First-principles data

## C28H30MnN4O8 in #2
r²SCAN+rVV10 results
energy above hull: 147 meV/atom
cohesive energy: 5.00 eV/atom
density: 1.55 g/cm³

## Zr5TiAu2 in #115
r2SCAN results
states at Fermi level with spin-orbit coupling: 0.84 per eV per atom

## cubic ZnZrF6
HSE06 results
electronic permittivity: 2.02
refractive index: 1.42
birefringence: 0.000
reflectance below the gap: 0.030
electronic polarisability: 7.94 Å³ per formula unit

## RbNa2InBr6 in R3
HSE06 results
calculated band gap: 3.94 eV

## HfZr2Sn in #123
r2SCAN results
shear modulus: 45.2 GPa
Young's modulus: 119 GPa
Poisson ratio: 0.32
density: 9.04 g/cm³
hydrostatic bulk modulus: 109 GPa
universal anisotropy index: 2.9

## La2Rh3Ge in #166
PBEsol+DMFT results
largest lasting moment of a d shell in the paramagnet: 0.042 μB
largest instantaneous moment of a d shell: 1.204 μB
mass enhancement of the quasiparticles: 1.060

## Sc2CuC2 in C2/m
PET-OMat-S (machine-learned potential) results
remark: doubtful: it relaxed to a cell whose proportions differ from the given one's by over 8%
shear modulus (Hill average): 42.03 GPa
Young's modulus (Hill average): 110.9 GPa
Poisson's ratio (Hill average): 0.319
longitudinal speed of sound in a polycrystal: 6.025 km/s
transverse speed of sound in a polycrystal: 3.106 km/s
elastic Debye temperature: 434.5 K

## LaOs2Ge2 in #139
r2SCAN results
lowest optical phonon at the zone centre (negative if imaginary): 96.76 cm⁻¹

## ScTiAg4 in P4/mmm
r2SCAN results
formation energy: -0.12 eV/atom

## La8GeP5 in #82
r2SCAN results
density: 5.93 g/cm³
energy above competing phases: 42 meV/atom
cohesive energy: 5.17 eV/atom
states at Fermi level: 0.97 per eV per atom

## Y5Ni2Cu in #140
r2SCAN results
resistivity times mean free path along worst axis: 22.3 ×10⁻¹⁶ Ω m²

## Y2C in #63
r2SCAN results
volume: 23.6 Å³/atom
measured: Y2C (R-3m): volume = 22.71 Å³/atom (diffraction)